Computed values

Re on W's site next to interstitial H in 2H-WS2 (P63/mmc) was studied in DFT-r2SCAN (remark: the donor level of Re_W is probably too deep), where its binding energy E_b (Re_W^{+} + H_i^{+} -> (Re_W–H_i)^{2+}, > 0 is attractive) equals -0.40 eV and its binding energy E_b (Re_W^{0} + H_i^{0} -> (Re_W–H_i)^{0}, > 0 is attractive) equals 1.12 eV.

Within DFT (LDA), copper monoxide (P3221) is found to have an average volume per atom of 9 Å^3/atom. Experimentally, CuO (C2/c) has a volume of 10.13 Å³/atom (diffraction).

a BaSiN2(010)/AlP(110) stack was studied in r²SCAN+rVV10, where its ideal work of separation equals 0.47 J/m2, its shortest distance across the interface equals 3.35 Å and its interface dipole equals -2.80 eV.

ScTi3V4W4B8C4 (Amm2) was studied in DFT-r2SCAN, where its elastic shear modulus equals 186 GPa and its E equals 460 GPa.

AlB5N6 (P3m1) ((0001) in-plane biaxial strain of +2.25%, no out-of-plane cell relaxation) was studied in DFT-HSE06, where its computed minimum direct energy gap equals 6.743 eV.

Mn2Se3 (R-3m) was studied in r²SCAN+rVV10, where its bandwidth of hyperbolic dispersion equals 0.00 eV and its average interband contribution to Im(ε) in the 800–2500 nm range equals 28.

Within DFT-r2SCAN, the (081) surface of Zr5Cu6 (Cmmm) is found to have an E_vac − E_F of 4.0 eV.

Within DFT-r2SCAN, ordered Mg0.5Zn0.5O (P3m1) (remark: without LO-TO splitting) is found to have a maximum zone-center phonon frequency (no LO-TO splitting) of 652 cm^-1.